Computed values

| Crystal | Symmetry | Case | Theory | Remark | Result | experiment |
|---|---|---|---|---|---|---|
| Ti8AgZn3 | P4/mmm | - | DFT (r2SCAN) | - | electric field gradient (EFG) V<sub>zz</sub> at silver nuclei -6.56 ×10²¹ V/m²; η of the EFG at Ag 0.00 | - |
| Pnma LaAsTe(100)/P6<sub>3</sub>mc CuI(10-10) stack | - | - | r2SCAN+rVV10 | - | work of separation (WoS) 0.75 J/m^2; minimum distance across the interface d<sub>min</sub> 2.32 Å; interface dipole barrier -1.45 eV | - |
| Ga2SeTe2 | Imm2 | at 8 GPa | hybrid DFT (HSE06) | - | calculated VBM–CBM gap 1.26 eV | Ga2SeTe2 (defect zincblende with ordered vacancy planes, F-43m) at ambient pressure: band gap 1.22 eV (optical transmission and reflectance) |
| FrAu2CuSe2 | C2/m | - | DFT (r2SCAN) | - | wavenumber of the lowest-lying optical phonon at the Brillouin zone centre (negative if imaginary) 34.80 cm^-1; mean electronic dielectric constant ε<sub>∞</sub> 5.304; long-wavelength index of refraction (isotropic average) 2.303 | - |
| Pm-3m CoAl(110)/R-3m B<sub>13</sub>C<sub>2</sub>(01-12) stack | - | - | r2SCAN+rVV10 | - | work of separation (WoS) 3.68 J/m^2; minimum distance across the interface d<sub>min</sub> 1.93 Å; Φ(CoAl) − Φ(B<sub>13</sub>C<sub>2</sub>) -0.26 eV | - |
| Mg<sub>3</sub>Ti<sub>2</sub>Al<sub>18</sub> | Fd-3m, #227 | - | DFT (r2SCAN) | - | formation energy -0.17 eV atom⁻¹ | - |
| pyrite-type magnesium peroxide | - | - | DFT (r2SCAN) | - | mean linear thermal expansivity at 1000 K 11.8 10⁻⁶/K; mean linear thermal expansivity at 1300 K 11.9 10⁻⁶/K | - |
| rutile (titanium dioxide) | - | holes | HSE06 + spin-orbit coupling | - | maximum S²σ/τ at 300 K 6.6 ×10¹⁰ W/(m K² s); maximum S²σ/τ at 600 K 17 ×10¹⁰ W/(m K² s); maximum S²σ/τ at 900 K 31 ×10¹⁰ W/(m K² s) | - |
| titanium ditelluride | R-3m, #166 | - | SG4 | - | DOS near E<sub>F</sub> (about ±0.2 eV) 0.506 states/eV per atom; mean magnitude of the group velocity on the Fermi surface 4.108 10⁵ m/s | - |
| CaAu | Pnma, #62 | - | DFT (r2SCAN) | - | spectral extent of optical hyperbolicity 0.00 eV; average interband ε₂ between 800 and 2500 nm 33 | - |
| YAlO<sub>2</sub>S | P4mm, #99 | - | hybrid DFT (HSE06) | - | calculated smallest valence-to-conduction band separation at the same k-point 4.67 eV; calculated band-gap energy (incl. SOC) 4.63 eV | - |
| Ti<sub>8</sub>Re | I4/mmm, #139 | - | DFT-PBEsol | - | DOS near E<sub>F</sub> (about ±0.2 eV) 1.848 states/eV per atom | - |
| Ba<sub>3</sub>Ag<sub>2</sub>In<sub>4</sub> | C2/m, #12 | - | DFT (r2SCAN) | - | reflectance at 450 nm 43 %; reflectance at 550 nm 55 %; reflectance at 633 nm 59 %; reflectance at 650 nm 58 % | - |
| BiNS2F6 | Cmmm | +1.5% shear strain between [100] and [010] | evGW0@r2SCAN | - | calculated minimum direct energy gap 5.609 eV | - |
| HfNbMo<sub>2</sub>N<sub>4</sub> | P2/m, #10 | - | DFT-PBEsol | - | volume 10.4 Å^3/atom | - |
| K<sub>2</sub>AuAgO<sub>4</sub> | Amm2, #38 | (010)-oriented surface, 8.6 Å film | r2SCAN+D3(BJ)-ATM | - | surface ionisation energy 3.98 eV | - |
| MgSc3Ag2 | P4/mmm | - | DFT-PBEsol | without LO-TO splitting | highest-frequency Γ mode without LO–TO splitting 261 cm^-1 | - |
| Ga<sub>2</sub>AlBN<sub>4</sub> | R3m, #160 | - | DFT (r2SCAN) | - | direction-averaged hole mass m<sub>h</sub> (harmonic mean) 0.553 mₑ | - |
| MgMn2GaO6 | P1 | - | r2SCAN+U | - | F<sub>vib</sub>(50 K) 73 meV/atom; F<sub>vib</sub>(100 K) 72 meV/atom; F<sub>vib</sub>(200 K) 66 meV/atom; F<sub>vib</sub>(298 K) 54 meV/atom; F<sub>vib</sub>(600 K) -19 meV/atom; F<sub>vib</sub>(1000 K) -171 meV/atom | - |
| gadolinium pyrosilicate | P4<sub>1</sub>2<sub>1</sub>2, #92 | - | DFT (r2SCAN) | - | magnetic moment 0.00 μB per atom | - |
| alpha-MnMoO4-type CrVO4 | C2/m | - | r2SCAN+U | - | Cr rms displacement from equilibrium along a, ⟨u_a²⟩^(1/2), at 298 K 0.062 Å; RMS atomic displacement (Cr, b axis, 298 K) 0.061 Å; rms displacement of Cr along c at 298 K 0.061 Å; V rms displacement from equilibrium along a, ⟨u_a²⟩^(1/2), at 298 K 0.060 Å; RMS atomic displacement (V, b axis, 298 K) 0.062 Å; rms displacement of V along c at 298 K 0.059 Å | - |
| Cs<sub>2</sub>BaPa<sub>2</sub>O<sub>7</sub> | I4/mmm, #139 | - | r2SCAN shifted to the HSE06 gap | - | direct absorption edge (α = 1 μm⁻¹) 5.37 eV; calculated absorption threshold measured from the band-gap energy 0.48 eV; direct absorption edge (α = 10 μm⁻¹) 5.93 eV; direct optical absorption coefficient α at λ = 589 nm 0.00 per μm; limiting efficiency of a 0.5-micrometre-thick solar cell based on the direct absorption spectrum 0.0 % | - |
| C<sub>15</sub>H<sub>13</sub>NO | Cc, #9 | - | r2SCAN+rVV10 | - | stiffness matrix element C<sub>44</sub> 9.0 GPa; stiffness matrix element C<sub>55</sub> 9.2 GPa; stiffness matrix element C<sub>66</sub> 4.6 GPa; stiffness matrix element C<sub>15</sub> -10.3 GPa; stiffness matrix element C<sub>25</sub> 2.2 GPa; stiffness matrix element C<sub>35</sub> -0.7 GPa | - |
| TlGaSiO<sub>4</sub> | P31c, #159 | - | DFT (r2SCAN) | - | ΔE(VB1–VB2) 0.05 eV | - |